Calculated properties

With r2SCAN meta-GGA, we obtain for tetragonal InO4P [I41/amd] an entropy at 298.15 K of 97.02 J/(mol K).

With DFT (PBEsol), we obtain for Ga5As4Sb [I-4m2] a lowest optical phonon at the zone centre (negative if imaginary) of 43.65 cm⁻¹, a mean linear thermal expansion coefficient at 300 K of 5.524 10⁻⁶/K, a mean Grüneisen parameter at 300 K of 0.657, a heat capacity at constant pressure at 300 K of 234.6 J/(mol K) and an entropy at 298.15 K of 350.2 J/(mol K).

Calculations on Ag4PuF10 [I4/m] with r2SCAN+U yield an energy above hull of 23 meV/atom, a states at Fermi level of 0.47 per eV per atom, an unenhanced Sommerfeld coefficient of 16.7 mJ/(mol K²), a density of 6.82 g/cm³ and a states at Fermi level with spin-orbit coupling of 0.48 per eV per atom.

Calculations on tetragonal C2HfNb [P4/mmm] with r2SCAN meta-GGA yield an energy above hull of 16 meV/atom, a cohesive energy of 7.87 eV/atom, a states at Fermi level of 0.29 per eV per atom, an unenhanced Sommerfeld coefficient of 2.72 mJ/(mol K²), a density of 10.38 g/cm³ and a formation energy with spin-orbit coupling of -0.864 eV/atom.

Calculations on tetragonal Ni2PdPt2Ru [P4mm] with PBEsol+DMFT yield an electronic heat capacity coefficient γ of 25.674 mJ/(mol K²).

Calculations on tetragonal FeHf4Ir3 [I4/mmm] with r2SCAN meta-GGA yield an energy above hull of 46 meV/atom, a cohesive energy of 7.25 eV/atom, a states at Fermi level of 0.52 per eV per atom, an unenhanced Sommerfeld coefficient of 9.76 mJ/(mol K²), a density of 16.35 g/cm³ and a formation energy with spin-orbit coupling of -0.820 eV/atom.

Calculations on orthorhombic PSb3Y4 [Cmmm] with DFT (PBEsol) yield a lowest optical phonon at the zone centre (negative if imaginary) of 71.93 cm⁻¹, a mean linear thermal expansion coefficient at 300 K of 10.87 10⁻⁶/K, a mean Grüneisen parameter at 300 K of 1.554, a heat capacity at constant pressure at 300 K of 194.88 J/(mol K) and an entropy at 298.15 K of 292.08 J/(mol K).

With r2SCAN+rVV10, we obtain for cubic BiTm [Fm-3m] an isochoric heat capacity (50 K) of 29.2 J/(mol K), an isochoric heat capacity (100 K) of 42.8 J/(mol K), an isochoric heat capacity (200 K) of 48.0 J/(mol K), an isochoric heat capacity (298 K) of 49.0 J/(mol K), an isochoric heat capacity (600 K) of 49.6 J/(mol K) and an isochoric heat capacity (1000 K) of 49.8 J/(mol K).

Calculations on hexagonal C2GaTi3 [P63/mmc] (element: Ga) with r2SCAN, harmonic yield a ratio of the lowest phonon gap's upper edge to its lower (1 if there is no gap) by r2SCAN of 1.35, a zero-point energy by r2SCAN of 69.0 meV per atom, a vibrational entropy at 298 K by r2SCAN of 109.2 J/(mol K), a mean frequency of Ga's vibrations by r2SCAN of 129 cm⁻¹, a mean force constant of Ga by r2SCAN of 80 N/m and a root-mean-square displacement of Ga along one axis at 0 K by r2SCAN of 0.0462 Å.

Calculations on Y3Ni4As4 [Immm] with PBEsol+DMFT yield an electronic heat capacity coefficient γ of 12.99 mJ/(mol K²).

Calculations on monoclinic PtSe4Sn [C2/m] with r2SCAN+rVV10 yield an isochoric heat capacity (50 K) of 44.4 J/(mol K), an isochoric heat capacity (100 K) of 99.0 J/(mol K), an isochoric heat capacity (200 K) of 133.8 J/(mol K), an isochoric heat capacity (298 K) of 142.2 J/(mol K), an isochoric heat capacity (600 K) of 147.6 J/(mol K) and an isochoric heat capacity (1000 K) of 148.8 J/(mol K).

With r2SCAN meta-GGA, we obtain for tetragonal HoPS4 [I41/acd] a vibrational entropy (50 K) of 19.2 J/(mol K), a vibrational entropy (100 K) of 57.6 J/(mol K), a vibrational entropy (200 K) of 123.0 J/(mol K), a vibrational entropy (298 K) of 171.0 J/(mol K), a vibrational entropy (600 K) of 267.0 J/(mol K) and a vibrational entropy (1000 K) of 341.4 J/(mol K).

Calculations on tetragonal PdSi3Sr2Zn4 [P-4m2] with r2SCAN meta-GGA yield an energy above hull of 70 meV/atom, a cohesive energy of 3.16 eV/atom, a states at Fermi level of 0.34 per eV per atom, an unenhanced Sommerfeld coefficient of 8.1 mJ/(mol K²) and a density of 5.47 g/cm³.

Calculations on CrNi3Rh4 [Pmma] with r2SCAN meta-GGA yield an energy above hull of 62 meV/atom, a cohesive energy of 4.92 eV/atom, a states at Fermi level of 1.18 per eV per atom, an unenhanced Sommerfeld coefficient of 22.24 mJ/(mol K²) and a density of 10.53 g/cm³.

With DFT (PBEsol), we obtain for chalcopyrite MgSiP2 [I-42d] a lowest optical phonon at the zone centre (negative if imaginary) of 114.7 cm⁻¹, a mean linear thermal expansion coefficient at 300 K of 1.669 10⁻⁶/K, a mean Grüneisen parameter at 300 K of 0.221, a heat capacity at constant pressure at 300 K of 83.44 J/(mol K) and an entropy at 298.15 K of 92.04 J/(mol K).

With PBEsol+DMFT, we obtain for cubic AgGaTi2 [Fm-3m] an electronic heat capacity coefficient γ of 2.944 mJ/(mol K²).

Measurements on Sb3Zr5 (P63/mcm) find a Sommerfeld coefficient of 24.08 mJ/(mol K²) (down to 0.4 K, from the heat capacity, on a polycrystal). With r2SCAN meta-GGA, we obtain for hexagonal Sb3Zr5 [P63/mcm] an energy above hull of 21 meV/atom, a cohesive energy of 5.28 eV/atom, a states at Fermi level of 0.69 per eV per atom, an unenhanced Sommerfeld coefficient of 13.12 mJ/(mol K²), a density of 7.55 g/cm³ and a formation energy with spin-orbit coupling of -0.770 eV/atom.

Calculations on Fe3Ge [Pm-3m] with r2SCAN meta-GGA yield a vibrational entropy (50 K) of 5.6 J/(mol K), a vibrational entropy (100 K) of 28.8 J/(mol K), a vibrational entropy (200 K) of 77.2 J/(mol K), a vibrational entropy (298 K) of 112.4 J/(mol K), a vibrational entropy (600 K) of 179.2 J/(mol K) and a vibrational entropy (1000 K) of 229.6 J/(mol K).

Calculations on triclinic CoCuIrO6 [P-1] with r2SCAN+U yield an energy above hull of 120 meV/atom, a states at Fermi level of 0.45 per eV per atom, an unenhanced Sommerfeld coefficient of 9.54 mJ/(mol K²), a density of 7.53 g/cm³ and a formation energy with spin-orbit coupling of -0.777 eV/atom.

Experimentally, BaSi2 (Pnma) at ambient pressure has a linear thermal expansion coefficient of 8.2 10⁻⁶/K (293 to 923 K). With DFT (PBEsol), we obtain for EuGe2-type BaSi2 (under 0.5 GPa pressure) a lowest optical phonon at the zone centre (negative if imaginary) of 147.1 cm⁻¹, a mean linear thermal expansion coefficient at 300 K of 10.03 10⁻⁶/K, a thermal expansion coefficient across the c axis at 300 K of 11.89 10⁻⁶/K, a thermal expansion coefficient along the c axis at 300 K of 6.311 10⁻⁶/K, a mean Grüneisen parameter at 300 K of 1.127 and a heat capacity at constant pressure at 300 K of 69.54 J/(mol K).

Calculations on orthorhombic AlGaNiO4 [Imma] with r2SCAN+U yield an isochoric heat capacity (50 K) of 7.7 J/(mol K), an isochoric heat capacity (100 K) of 34.3 J/(mol K), an isochoric heat capacity (200 K) of 89.6 J/(mol K), an isochoric heat capacity (298 K) of 123.2 J/(mol K), an isochoric heat capacity (600 K) of 158.9 J/(mol K) and an isochoric heat capacity (1000 K) of 168.7 J/(mol K).

With r2SCAN meta-GGA, we obtain for orthorhombic NiSiTa2 [Amm2] an energy above hull of 87 meV/atom, a cohesive energy of 6.83 eV/atom, a states at Fermi level of 0.69 per eV per atom, an unenhanced Sommerfeld coefficient of 6.48 mJ/(mol K²), a density of 12.65 g/cm³ and a formation energy with spin-orbit coupling of -0.520 eV/atom.

With r2SCAN meta-GGA, we obtain for monoclinic Mn2Sn5Yb4 [C2/m] an energy above hull of 0.0 meV/atom, a cohesive energy of 3.39 eV/atom, a states at Fermi level of 0.72 per eV per atom, an unenhanced Sommerfeld coefficient of 18.8 mJ/(mol K²), a density of 8.33 g/cm³ and a formation energy with spin-orbit coupling of -0.590 eV/atom.

Calculations on cubic AlCuPd2 [Fm-3m] with PBEsol+DMFT yield an electronic heat capacity coefficient γ of 3.320 mJ/(mol K²).